Simulation summary

VIr2Pd (Amm2, No. 38); r2SCAN; 3d orbital population per V atom (occupied states) 3.8; DOS-weighted average of E − E_F over occupied V 3d states -2.51 eV; 5d orbital population per Ir atom (occupied states) 7.9; DOS-weighted average of E − E_F over occupied Ir 5d states -3.70 eV; 4d orbital population per Pd atom (occupied states) 9.1; DOS-weighted average of E − E_F over occupied Pd 4d states -4.04 eV
KLiRhCl6 (P312, No. 149); r²SCAN+rVV10; net magnetic moment μ 0.11 μB/atom
ZnAu2F8 (P21/c), holes; r²SCAN with spin–orbit coupling (remark: The holes are so heavy that they may hop rather than move in bands, which the calculation assumes); Seebeck coefficient at 900 K and a carrier concentration of 1e+18 cm⁻³ 874 μV/K; Seebeck coefficient at 900 K and a carrier concentration of 1e+19 cm⁻³ 675 μV/K; Seebeck coefficient at 900 K and a carrier concentration of 1e+20 cm⁻³ 477 μV/K; Seebeck coefficient at 900 K and a carrier concentration of 1e+21 cm⁻³ 277 μV/K
MgHg5Se6 (R32, No. 155); PBEsol; R(589 nm) 33.96 %; refractive index at a wavelength of 589 nm 3.159; 589 nm extinction coefficient 1.356; refractive index at a wavelength of 193 nm 1.682; 193 nm extinction coefficient 1.761
double perovskite MgLa2GeO6, Mg-site Hf (HfMg), sublattice concentration 1/4; r²SCAN+D3(BJ)-ATM; ΔE_sub 3.14 eV
Y4Ga2Ge5 (P2/m, No. 10); r2SCAN (remark: metallic, and in good metals electrons carry most of the heat); B/G ratio 1.42; longitudinal speed of sound 5.13 km s⁻¹; transverse elastic wave velocity v_t 3.09 km s⁻¹; mean sound speed 3.42 km s⁻¹; T_D 368 K; κ_ph,min 0.82 W m-1 K-1
Sb2Se3(100) [Pnma] deposited on Sr2TiO4(001) [I4/mmm]; r²SCAN+rVV10; work of separation W_sep 0.331 J/m2; shortest nearest-neighbour distance across the interface 3.06 angstrom; dipole potential step across the interface 0.527 eV
Sr2InAl7 (P-4m2, No. 115); r2SCAN; plasma energy 4.18 eV; r.m.s. Fermi speed 8.33 ×10⁵ m/s; interconnect figure of merit ρλ 25.5 ×10⁻¹⁶ Ω m²; ω_p,min 1.99 eV; maximum Drude plasma frequency 4.92 eV; ρ_0λ along the best axis 18.8 ×10⁻¹⁶ Ω m²
Li3B13N13 (Pm, No. 6); r²SCAN+rVV10; volume per atom 8.8 Å3/atom
FeSi2 (Cmce), P on Si's site, site 16g at 0.13 0.23 0.45; r²SCAN with HSE06 band edges (remark: further charges may be stable); E(+/0) - E_VBM 1.46 eV; E_CBM - E(+/0) 0.14 eV
copper(II) pyrovanadate (C2/c, No. 15); r2SCAN; B_0 52 GPa; vs lab value: bulk modulus = 53.9 GPa (single crystal, single-crystal X-ray diffraction in helium)
Ca3RhIn3Sn2 (P-62m, No. 189); r2SCAN; nearest-neighbour Rh–In distance 2.87 angstrom; nearest-neighbour In–Sn distance 2.99 angstrom; nearest-neighbour Ca–Rh distance 3.04 angstrom